formula & symmetry & system & functional & remark & result & lab value \\
\hline
K$_3$Sm(PO$_4$)$_2$ & P2$_1$/m, #11 & - & DFT (r2SCAN) & - & 11 component of the elastic stiffness tensor in Voigt notation 93.1 GPa; 12 component of the elastic stiffness tensor in Voigt notation 26.4 GPa; 13 component of the elastic stiffness tensor in Voigt notation 33.9 GPa; 22 component of the elastic stiffness tensor in Voigt notation 111 GPa; 23 component of the elastic stiffness tensor in Voigt notation 38.3 GPa; 33 component of the elastic stiffness tensor in Voigt notation 147 GPa & - \\
C26H12F6N2S4 & P-1 & - & rVV10 & - & average volume per atom 11.0 Å³/atom & volume 11.30 Å³/atom (296 K, diffraction) \\
monoclinic hafnium oxide & P2$_1$/c, #14 & pair made of a Nb atom occupying a Hf lattice site and a N interstitial defect & hybrid DFT (HSE06) & Nb_Hf–N_i can rearrange into a lower defect; N_i(-3) can rearrange into a lower defect; the host may rearrange around N_i(-3); N_i can rearrange into a lower defect & complex binding energy (Nb$_\text{Hf}^{1-}$ + N$_\text{i}^{3-}$ -> (Nb$_\text{Hf}$–N$_\text{i}$)$^{4-}$, energy released on pairing) -0.17 eV & - \\
YCo$_6$P$_4$ & P$\bar{6}$m2, #187 & - & DFT (r2SCAN) & - & site magnetic moment (max.) 0.78 Bohr magnetons; saturation magnetization 0.00 T; spin polarization ratio at the Fermi energy (absolute value) 0.00 %; E(lowest non-FM order) − E(FM) -11 meV per magnetic atom & - \\
ordered Ac$_2$NOBr$_{0.5}$Cl$_{0.5}$ & C222, #21 & - & DFT-PBEsol & doubtful & orientationally averaged effective hole mass (harmonic average) 1.354 mₑ & - \\
YAgTe$_2$ & P$\bar{4}$2$_1$m, #113 & Mg atom occupying an Y lattice site & hybrid DFT (HSE06) & - & acceptor ionization energy (0/1-) 0.02 eV; (0/1-) charge transition level below the CBM 1.43 eV & - \\
YB$_6$ (yttrium hexaboride) & Pm$\bar{3}$m, #221 & Bi atom occupying an Y lattice site, sublattice concentration 1/8 & AM05 & - & average DOS within approximately ±0.4 eV of the Fermi level 0.182 states/eV per atom & - \\
PdSnS$_3$ & C2/m, #12 & - & r2SCAN+rVV10 & - & theoretical bandgap 1.13 eV & - \\
YAgPuS$_4$ & Imma, #74 & - & r2SCAN+rVV10 & - & magnitude of the spin contribution to the plutonium magnetic moment in the presence of SOC 3.80 Bohr magnetons & - \\
KSrInCl$_6$ & P$\bar{3}$1c, #163 & - & r2SCAN+rVV10 & - & average volume per atom 30.6 Å³/atom & - \\
fcc Co(110) on top of HfS$_3$(001) & - & - & r2SCAN+rVV10 with HSE06 band edges & this method failed a lab check: a barrier's change between two metals on one substrate & n-type Schottky barrier height 0.26 eV; p-type Schottky barrier height 1.68 eV & - \\
Hf$_2$ZrTa$_3$Ti$_6$ & Cmmm, #65 & - & PET-OMat-S (machine-learned potential) & - & isotropic shear modulus μ (Hill approximation) 33.16 GPa; Hill Young's modulus E$_H$ 90.30 GPa; Hill-averaged Poisson ratio 0.362; longitudinal sound velocity v$_l$ (polycrystalline) 4.040 km s⁻¹; transverse elastic wave velocity in the polycrystal 1.880 km s⁻¹; θ$_D$ from elastic constants 236.8 K & - \\